Simulation summary

* Li3NbO4 [P2/c]: DFT-r2SCAN calculated band gap E_g 4.40 eV
* 1T-HfS2 [P-3m1, trigonal]: DFT (LDA) calculated band gap E_g 0.88 eV; vs expt.: band gap = 1.96 eV (n-type)
* wurtzite-derived Mg2PN3: DD-r2SCANH calculated band gap E_g 6.14 eV; vs expt.: optical gap = 5.0 eV (at an unstated temperature, by diffuse reflectance spectroscopy)
* Al5NAs4 [Cm], (010) surface, 3.8 Å film: DFT-HSE06 calculated band gap E_g 2.79 eV
* LaNi2Ga [P63/mmc]: DFT-r2SCAN calculated band gap E_g 0.00 eV
* hexagonal CsZn3F9 [P6/mmm, hexagonal]: DFT-r2SCAN calculated band gap E_g 0.00 eV
* triclinic C10H4N2S2 [P-1, triclinic]: r2SCAN+rVV10 calculated band gap E_g 1.80 eV
* orthorhombic YBO2Se [Cmc21, orthorhombic]: GW (G₀W₀@r2SCAN) calculated band gap E_g 4.30 eV; vs expt.: band gap = 3.45 eV (optical)
* InGaZnO4 [R3m], +0.5% biaxial strain in the (10-10) plane: SOGGA11 calculated band gap E_g 1.55 eV; vs expt.: unstrained InGaZnO4 (R-3m): band gap = 3.5 eV (single crystal)
* triclinic CsH3P2O7·H2O [P-1, triclinic]: DFT-HSE06 calculated band gap E_g 7.63 eV
* tetragonal Mg4RhCu [I422, tetragonal], [110]–[001] shear strain: +2.25%: DFT-HSE06 calculated band gap E_g 0.00 eV
* monoclinic Ag2CuMgF6 [P21/c, monoclinic]: DFT-r2SCAN calculated band gap E_g 1.14 eV